rubidium tribromide in P2/m
functional: r2SCAN+rVV10
magnetization M: 0.00 Bohr magnetons per atom

CaYNi4Si4 in P4/mmm
functional: r2SCAN meta-GGA
compression modulus: 129 GPa

fluorite calcium difluoride, -2% biaxial strain in the (001) plane
functional: HSE06 hybrid DFT
calculated smallest valence-to-conduction band gap at the same k-point: 9.846 eV
measured: unstrained CaF2 (Fm-3m): smallest direct gap 12.1 eV (far-UV reflectance)

Ag3Au2In5Se10 in Cm
functional: r2SCAN+rVV10
density: 6.37 g cm⁻³
decomposition energy (negative if stable): 52 meV/atom
E_coh: 3.30 eV atom⁻¹

Li2GeSeS2 in Cmc21, temperature: 300
functional: Boltzmann equation in PET-MAD, on a structure that the potential relaxed and DFT didn't
κC/(κP + κC) at room temperature (phonon BTE, ML potential): 2 %
relative contribution of four-phonon processes to the scattering of heat-carrying modes at room temperature, from the Boltzmann transport equation with a machine-learned potential: 15 %
phonon mean free path at 50% cumulative lattice thermal conductivity at room temperature (BTE, machine-learning potential): 62.4 nm

Ca2SnPBr5 in P3m1
functional: r2SCAN+rVV10
density: 3.72 g cm⁻³
E_coh: 3.71 eV atom⁻¹

ordered Ta0.5Nb0.5C in P-6m2
functional: DFT (PBEsol)
θD^el: 502.7 K

tetragonal lead(II) titanate
functional: DFT (PBEsol)
calculated energy gap: 1.69 eV